First-principles data

According to r²SCAN, harmonic, at constant volume, Ga2O3 in Immm has a harmonic heat capacity at 298 K by r2SCAN of 93.5 J/(mol K). In the lab, Ga2O3 (C2/m) shows a heat capacity of 91.8 J/(mol K) (298 K).
At the r²SCAN, harmonic, at constant volume level, tetragonal ThB4 in P4/mbm, no. 127 (element: Th) shows a harmonic heat capacity at 298 K by r2SCAN of 75.5 J/(mol K).
At the r²SCAN, harmonic, at constant volume level, orthorhombic Zn3Hf2O7 in Cmc21, no. 36 shows a harmonic heat capacity at 298 K by r2SCAN of 239 J/(mol K).
According to r²SCAN+rVV10, harmonic, at constant volume, trigonal AgScS2 in P-3m1, no. 164 (element: Ag) has a harmonic heat capacity at 298 K by r2SCAN of 92.0 J/(mol K).
According to r²SCAN, harmonic, at constant volume, orthorhombic Sc2Au3Al5 in Cmc21, no. 36 (element: Al) has a harmonic heat capacity at 298 K by r2SCAN of 229 J/(mol K).
According to r²SCAN, harmonic, at constant volume, epsilon-TiH2 in I4/mmm, no. 139 has a harmonic heat capacity at 298 K by r2SCAN of 26.7 J/(mol K). When it is measured, the heat capacity is 30.12 J/(mol K) (295 K, quoted literature value).
At the r²SCAN, harmonic, at constant volume level, monoclinic Ca3Fe2O7 in P21, no. 4 shows a harmonic heat capacity at 298 K by r2SCAN of 244 J/(mol K).
At the r²SCAN, harmonic, at constant volume level, tetragonal Zr2TaSi2 in P4/mbm, no. 127 shows a harmonic heat capacity at 298 K by r2SCAN of 110.5 J/(mol K).